Calculated properties

* Ca2ZnPN (P21/m): HSE06 with spin–orbit coupling intrinsic conductivity normalised by the relaxation time τ at 900 K 0.00037 ×10¹⁸ per Ω m s
* L21 Ru$_2$FeSn(331): DFT-r2SCAN electron work function 4.36 eV
* RbPtF$_6$ (R$\bar{3}$m): DFT-PBEsol (remark: without LO-TO splitting) highest optical phonon frequency at Γ 619 1/cm [experimental value: RbPtF6 (R-3): highest zone-centre phonon = 639 cm⁻¹ (powder, 295 K, Raman)]
* Ag$_2$RhIrS$_4$ (P$\bar{3}$m1), temperature: 300: DFT-HSE06 highest principal lattice thermal conductivity at 300 K from the Peierls–Boltzmann equation with the HSE06 hybrid functional 32.23 W m-1 K-1, average isotopically pure lattice thermal conductivity at 300 K (BTE, HSE06) 28.75 W m-1 K-1, four-phonon scattering fraction for heat-carrying phonons at 300 K (BTE, HSE06) 19.9 %, Λ$_{50}$ at 300 K (phonon BTE, HSE06) 80.1 nm, κ$_{ph}$(300 K) along a from HSE06 Boltzmann transport calculations 32.23 W m-1 K-1, b-axis lattice thermal conductivity at 300 K (HSE06, phonon BTE) 32.23 W m-1 K-1
* Cu2NbNdO8Sr2 (I4/mcm): r2SCAN+U volume per atom 12.7 Å^3/atom
* Ni$_7$Zn$_3$ (C2/m): DFT-r2SCAN 3d-projected local density of states at the Fermi level per eV per nickel atom 0.69, 3d-projected local density of states at the Fermi level per eV per zinc atom 0.016
* diantimony tritelluride (P$\bar{3}$m1), mobile holes (h⁺): r2SCAN with spin–orbit coupling (remark: The undoped crystal's own electrons and holes change the coefficient by 10 μV/K or more up to 10¹⁸ per cm³ at 300 K, up to 10¹⁹ at 600 K and up to 10²⁰ at 900 K, and the second set's often at heavier doping and lower temperature too. Those values hang on the gap, and on giving electrons and holes the same relaxation time. r2SCAN usually makes a gap too narrow. HSE06 gives these bands a gap of 0.16 eV) Seebeck coefficient at 600 K and a carrier concentration of 1e+18 cm⁻³ 21 μV/K, Seebeck coefficient at 600 K and a carrier concentration of 1e+19 cm⁻³ 179 μV/K, Seebeck coefficient at 600 K and a carrier concentration of 1e+20 cm⁻³ 182 μV/K, Seebeck coefficient at 600 K and a carrier concentration of 1e+21 cm⁻³ 87 μV/K
* Ti2IrPt (P4/mmm): DFT-r2SCAN reflectance at a wavelength of 450 nm 54 %, reflectance at a wavelength of 550 nm 52 %, reflectance at a wavelength of 633 nm 55 %, reflectance at a wavelength of 650 nm 55 %
* ScGeSbO$_6$ (P4$_2$nm), vacancy on the Sb sublattice (V$_{Sb}$), under the most favorable growth conditions for the defect: r2SCAN with HSE06 band edges defect formation energy of the -5 charge state for E$_F$ at the valence band edge 19.53 eV
* Cmmm Nb5B6(010) on Pm-3m AuZn(110): r2SCAN+rVV10 work of separation 3.30 J m⁻², minimum distance across the interface d$_{min}$ 2.67 Å, work function difference (film minus the substrate) -0.93 eV
* Fr2LiMn3F12 (R-3): r2SCAN+U E$_{hull}$ 0.0 meV/atom, density 4.98 g/cm^3, DFT+SOC formation energy -2.963 eV atom⁻¹
* 1T-NbS2 (P-3m1): HLE17 N(E) within ~0.2 eV of E$_F$ 0.698 states/eV per atom, Fermi-surface average of v$_F$ 3.793 10⁵ m/s